Calculated properties

Calculations on Sc2TiNiIr2Al3 (space group Amm2, no. 38) with r2SCAN yield an average Bader volume of Sc of 10.3 Å3, an average Bader volume of Ti of 9.9 Å3, an average Bader volume of Ni of 25.4 Å3, an average Bader volume of Ir of 28.9 Å3 and an average Bader volume of Al of 9.6 Å3.
With HSE06, we obtain for InAl3P4 (space group P-43m, no. 215) a smallest HSE06 direct gap between the first and second conduction bands near the band edge (up to 5 eV) of 0.01 eV.
Calculations on SrPt2Cd3 (space group P6/mmm, no. 191) with BEEF-vdW yield a formation energy from the elements of -0.45 eV/atom.
With r2SCAN, we obtain for Sc4N2S3 (space group C2/m, no. 12) an occupation n_3d per Sc atom of 1.4, a barycentre of the filled part of the Sc 3d band referenced to the valence band edge Ev of -2.21 eV, an occupation n_2p per N atom of 4.2, a barycentre of the filled part of the N 2p band referenced to the valence band edge Ev of -1.67 eV, an occupation n_3p per S atom of 4.9 and a barycentre of the filled part of the S 3p band referenced to the valence band edge Ev of -2.57 eV.
With LDA, we obtain for Mg3Te2S (space group Cc) (-0.75% biaxial strain in the (001) plane) a strain energy of 0.787 meV per atom and an average in-plane normal stress (+ tensile, − compressive) of -0.583 GPa.
With r2SCAN, we obtain for Li3LaAs2 (space group P-3m1, no. 164) (at 300 kelvin) a lattice thermal conductivity along the a axis of 3.5 W/m·K, a lattice contribution to the b-axis thermal conductivity of 3.5 W/m·K and a lattice thermal conductivity along [001] of 3.3 W/m·K.
As measured, FeSi2 (P4/mmm) has a = 2.692, c = 5.14 Å (tetragonal). Calculations on FeSi2 (space group P4/mmm, no. 123) with PBEsol yield a lattice constant a of 2.678 Å and a c-axis lattice parameter of 5.110 Å.
With HSE06, we obtain for CaAgScCl6 (space group P-31c, no. 163) a calculated band gap of 4.43 eV.
With r2SCAN, we obtain for Ti3FeN (space group Pm-3m, no. 221) a volume per atom of 13.5 Å³/atom.
With r2SCAN+U shifted to the HSE06 gap, we obtain for Ca3Cr2O7 (space group I4/mmm, no. 139) a long-wavelength refractive index of 2.37, an electronic contribution to the dielectric constant of 5.59, a 589 nm refractive index of 2.67, a long-wavelength birefringence of 0.464, a 589 nm birefringence of 0.929 and a direct absorption edge (α = 1 μm⁻¹) of 2.58 eV.
Calculations on Cs2BaSn2Se4 (space group C2/m, no. 12) with r2SCAN+rVV10 shifted to the HSE06 gap yield a calculated blueshift of the absorption onset from the bandgap of 0.21 eV, a direct absorption edge (α = 10 μm⁻¹) of 2.03 eV and an ideal solar cell efficiency for a 0.5 μm thick absorber with direct absorption only of 26.5 %.
With r2SCAN, we obtain for K4Pu3ZrO12 (space group Im-3m, no. 229) a shortest Pu–O bond length of 2.09 Å, a shortest Zr–O bond length of 2.12 Å and a shortest K–O bond length of 2.98 Å.
Measurements on unstrained Cu2GeS3 (Cc) find a band gap of 1.59 eV (exciton photoluminescence). Calculations on monoclinic Cu2GeS3 (space group Cc, no. 9) ((001) biaxial strain, ε = -0.75%) with HSE06 yield a calculated band gap of 1.36 eV.
Calculations on Hf2ZrO (space group Cc) (+1% biaxial strain in the (001) plane, other dimensions held) with HSE06 yield an electronic density of states near the Fermi level (within about 0.2 eV) of 0.224 states/eV per atom, a strain energy of 3.907 meV per atom and an average in-plane normal stress (+ tensile, − compressive) of 3.486 GPa.
Calculations on SrLa2Co3O9 (space group P-1, no. 2) with r2SCAN+U yield a ΔE_hull of 10 meV per atom and a density of 6.68 g/cm³.
Calculations on the (001) RuSbTe surface (space group P2_1, no. 4) (outermost layer Sb, subsurface Te and, on the other side, outermost layer Te, subsurface Sb) with r2SCAN yield a surface energy averaged over both terminations of 0.98 J/m² and an isotropic part of the mean tensile surface stress of -0.4 N/m.